At the DFT-r2SCAN level, AuCa5Ga4 (space group P4/mmm, #123) shows an E_form of -0.54 eV/atom.
According to DFT-HSE06, CLi2N2 (space group I4/mmm, #139) has an ε_inf of 2.61, a real part of the refractive index of 1.62, a n_max − n_min of 0.424, an electronic zero-frequency reflectivity R(0) of 0.056 and an electronic part of the polarisability (αel) of 4.86 Å³ per formula unit.
According to DFT-r2SCAN, BCa3O3P (space group P63/mmc, #194) has a frequency of the most intense IR-active phonon of 1306 cm⁻¹, an IR intensity of the most intense mode of 2918 km/mol, a total infrared intensity of 6314 km/mol and a maximum polar LO phonon wavenumber of 1353 cm⁻¹.
At the r²SCAN+rVV10 with HSE06 band edges level, the hafnium silicate (101)/titanium nitride (001) interface shows a Schottky barrier to the conduction band of 3.03 eV.
According to r²SCAN+rVV10, a-SnO2–GeO2–ZnO (80 mol% SnO2, 14 mol% GeO2, 6 mol% ZnO) (remark: a learned potential made the glass; this method failed its lab check; its conductivities tend to be low) has a κAF(300 K) of 0.769 W m-1 K-1 and a thermal diffusivity a (T = 300 K) of 0.320 mm²/s.
At the DFT-r2SCAN level, AgAl2Mg3Y3 (space group P-62m, #189) shows a reflectance at 450 nm of 54 %, a reflectance at 550 nm of 67 %, a reflectance at 633 nm of 62 % and a reflectance at 650 nm of 62 %.
At the r²SCAN+rVV10 level, a-(In2O3)0.219(MgO)0.387(ZnO)0.323(Ga2O3)0.071 (remark: a learned potential made the glass) shows a constant-volume specific heat (harmonic approximation, 500 K) of 0.559 J/(g K) and a constant-volume specific heat (harmonic approximation, 600 K) of 0.575 J/(g K).
At the DFT-r2SCAN level, Na6ZnS4 (space group P63mc) (remark: signs depend on the cell's orientation) shows a piezoelectric matrix element e15 (stress-charge form) of 0.11 C/m2, a piezoelectric matrix element e31 (stress-charge form) of 0.17 C/m2 and a piezoelectric matrix element e33 (stress-charge form) of -0.44 C/m2.
At the DFT-r2SCAN level, CuMgO2 (space group I41/amd) (at 600 K) shows a cubic force at classical thermal amplitudes (% of harmonic) of 24, a percent 4-phonon contribution to τ⁻¹ of heat-carrying phonons of 20 and a 100 × κC/(κP + κC) of 9.
At the DFT-HSE06 level, Ba2MnPaS5 (space group Cmc21) shows a calculated energy band gap of 1.62 eV.
According to PET-OMat-S (machine-learned potential), Hf2S6W (space group P-31m, #162) has a Voigt–Reuss–Hill shear modulus of 56.79 GPa, an aggregate Young's modulus Y (VRH) of 144.0 GPa, an elastic modulus C11 of 171.7 GPa, an elastic modulus C12 of 71.50 GPa, an elastic modulus C13 of 76.00 GPa and an elastic modulus C33 of 143.7 GPa.
According to DFT (LDA), stannite-type Ag2S4SnZn (remark: doubtful: the gap is so narrow that the bands may be crossed or inverted) has a calculated energy band gap of 0.13 eV.
At the r²SCAN+rVV10 and HSE06 level, C4H6CuN8 (space group P21/c, #14) shows an ε_inf of 2.77, an ε0 − ε∞ of 1.60, a real part of the refractive index of 1.66, a n_max − n_min of 0.386, an electronic zero-frequency reflectivity R(0) of 0.062 and an electronic part of the polarisability (αel) of 18.1 Å³ per formula unit.
At the r²SCAN+U level, Cs4UGe8O20 (space group P21/c) shows an electron effective mass m* of 0.51 m0.
At the r²SCAN+rVV10 level, a (0 0 1)-oriented defect chalcopyrite In2Te4Zn surface (terminated by half a layer of In over 2 Te, from the bulk band edges) shows an E_vac − E_CBM of 3.70 eV.
At the DFT-r2SCAN level, Ta2SiC (space group P63/mmc) shows a reflectance at 450 nm of 48 %, a reflectance at 550 nm of 62 %, a reflectance at 633 nm of 60 % and a reflectance at 650 nm of 58 %.
According to r²SCAN+U+rVV10, CdCl6CsV (space group C2, #5) has an electron effective mass me* along the a direction of 7.3 m0.
At the r²SCAN+rVV10 level, SnSe2 (space group P21/c) shows a mean atomic volume of 33.3 A^3/atom. In the lab, SnSe2 (P-3m1) shows a volume of 25.73 Å³/atom (diffraction).
At the DFT-r2SCAN level, Pd3Sr3Zn8 (space group Immm, #71) shows a hyperbolic spectral bandwidth Δ(ħω) of 0.00 eV and an absorptive part ε2 of the interband dielectric function averaged from 800 to 2500 nm of 36.
According to vdW-DF-C09, K3ZnF6 (space group P-1) has a mean atomic volume of 16.2 A^3/atom.
According to DFT-r2SCAN, a statistically disordered mixed crystal of GdAlxGa1−xO3 (x = 0.875) (space group Pnma, #62) has a mean magnitude of ms(Gd) inside atomic spheres of 6.86 Bohr magnetons.
At the DFT-PBEsol level, MgO3Zn2 (space group P3m1, #156) shows an E_form of -1.89 eV/atom.
According to DFT-r2SCAN, a (10-11)-oriented Ge3Hf4O16Rb4 surface (space group R3m, #160) (remark: may be polar) has a surface energy γ of 0.76 J/m2.
According to r²SCAN+U, BiMgNi2O6 (space group R3) has a mean atomic volume of 10.8 A^3/atom.
According to DFT-r2SCAN, C2Hf3Zn (space group P63/mmc, #194) has an ε2 at 3 eV excluding the intraband (Drude) term of 11 and an ε2 at 5 eV excluding the intraband (Drude) term of 7.2.
At the r²SCAN with HSE06 band edges level, a Dy_Bi center in rhombohedral Ba2BiO6Sb (growth conditions most conducive to defect formation) shows a ΔHf (EF = E_VBM + Eg/2) of 0.21 eV.
At the DFT-r2SCAN level, SmLa2O4Br (space group P4/mmm) shows a mean atomic volume of 19.3 A^3/atom.
According to DFT-r2SCAN, the (100) surface of Y4IrIn (space group F-43m) (ending in half a plane of In over 2 Ir) has a work function Φ of 3.75 eV.
At the DFT-r2SCAN level, α-Sm2S3 (space group Pnma) (at 600 K) shows a 50% quantile of the κL-weighted phonon frequency distribution of 51 cm⁻¹ and a 90% quantile of the κL-weighted phonon frequency distribution of 129 cm⁻¹.
At the DFT-r2SCAN level, Co3N3Nb2V4 (space group C2/c, #15) shows an ωp of 2.04 eV, an rms electron group velocity at EF of 1.63 ×10⁵ m/s, a bulk resistivity × electron mean free path of 20.5 ×10⁻¹⁶ Ω m², a minimum unscreened plasma frequency of 1.73 eV, a largest intraband plasma frequency of 2.20 eV and a resistivity–mean free path product along the best axis of 18.0 ×10⁻¹⁶ Ω m².
At the DFT-r2SCAN level, 4H-Br2Cd (remark: signs depend on the cell's orientation) shows a SHG coefficient d33 of -0.60 pm/V and a SHG coefficient d31 of -0.57 pm/V.
According to r²SCAN+rVV10 with HSE06 band edges, a bismuth oxychloride/germanium monosulfide heterobilayer has a conduction-band offset (top layer minus the bottom layer) of -1.56 eV.